DFT results

RuZn5 (Cmmm, no. 65) | DFT-r2SCAN | volume per atom: 14 Å³/atom
Ba3La4O9 (R3) | r2SCAN0 | volume per atom: 20 Å³/atom
BrClSr (P4/nmm, no. 129) | DFT-PBEsol | volume per atom: 30 Å³/atom
La4NiZn (P21/m, no. 11) | DFT-r2SCAN | volume per atom: 30 Å³/atom
MoNb2W (C2/m, no. 12) | PET-MAD-S 1.6 (machine-learned potential) | volume per atom: 17 Å³/atom
Fe5Hf4Zr (P4/mmm, no. 123) | DFT-r2SCAN | volume per atom: 16 Å³/atom
Mo3Nb5 (P4/mmm, no. 123), -2% biaxial strain in the (100) plane | HISS | volume per atom: 16 Å³/atom
CaIrO4 (P2/c, no. 13) | DFT-r2SCAN | volume per atom: 13 Å³/atom
PdSn (Pnma), +0.8% uniaxial strain along [010] | PET-MAD-S 1.6 (machine-learned potential) | volume per atom: 20 Å³/atom [experiment: unstrained PdSn (Pnma): volume 18.74 Å³/atom (diffraction)]
NaH3N3C3O3Cl (R3m, no. 160) | DFT-r2SCAN | volume per atom: 13 Å³/atom
Al6CrMn (P4/mmm, no. 123) | DFT-PBEsol | volume per atom: 14 Å³/atom
MgHF (Pmn21) | DFT-HSE06 | volume per atom: 11 Å³/atom
InTaO4 (Cmcm) | r2SCAN+rVV10 | volume per atom: 15 Å³/atom [experiment: InTaO4 (P2/c): volume 11.98 Å³/atom (diffraction)]
CdMn2Rh3 (P4/mmm, no. 123) | DFT-r2SCAN | volume per atom: 15 Å³/atom
3R-MoS2 | r2SCAN+D3(BJ) | volume per atom: 18 Å³/atom [experiment: volume 17.61 Å³/atom (diffraction)]
FeMo5Nb6 (Immm, no. 71) | DFT-r2SCAN | volume per atom: 16 Å³/atom
AgIn3NiRh (Amm2, no. 38) | BEEF-vdW | volume per atom: 18 Å³/atom
F3Mo (R-3c, no. 167) | r2SCAN+rVV10 | volume per atom: 13 Å³/atom [experiment: volume 14.10 Å³/atom (diffraction)]
Ag3HfRbS4 (P-43m, no. 215) | r2SCAN+rVV10 | volume per atom: 28 Å³/atom
As2CaRu2 (I4/mmm, no. 139) | DFT-r2SCAN | volume per atom: 18 Å³/atom
Cu2O2Pb (I41/amd, no. 141) | DFT-r2SCAN | volume per atom: 15 Å³/atom [experiment: Cu2O2Pb (C2/c): volume 15.08 Å³/atom (diffraction)]
GdSe2Tl (R-3m, no. 166) | r2SCAN+rVV10 | volume per atom: 29 Å³/atom
C12H28NiP2Se4 (P21/c, no. 14), at 6 GPa | r2SCAN+rVV10 | volume per atom: 8 Å³/atom [experiment: C12H28NiP2Se4 (P21/c) at ambient pressure: volume 10.85 Å³/atom (100 K, diffraction)]
GaInTe3 (P21/c, no. 14) | MACE-MPA-0 (machine-learned potential) | volume per atom: 35 Å³/atom
AgKPaTe3 (Cmcm, no. 63) | r2SCAN+rVV10 | volume per atom: 33 Å³/atom
Mo4Ti3 (I4/mmm, no. 139), -0.8% biaxial strain in the (001) plane | DFT-r2SCAN | volume per atom: 16 Å³/atom
Al7As3P2Sb2 (R3m, no. 160) | DFT-r2SCAN | volume per atom: 24 Å³/atom
GaLiS4Zn2 (I-42m, no. 121) | DFT-PBEsol | volume per atom: 19 Å³/atom
HfTiNi4Si4 (Cmmm) | MACE-MPA-0 (machine-learned potential) | volume per atom: 13 Å³/atom
Cd3Hg2SeTe4 (R3m) | SevenNet-0 (machine-learned potential) | volume per atom: 35 Å³/atom
CaPdSn2 (P21/m, no. 11) | DFT-r2SCAN | volume per atom: 25 Å³/atom
Al2F9V (P-3m1, no. 164) | r2SCAN+U | volume per atom: 13 Å³/atom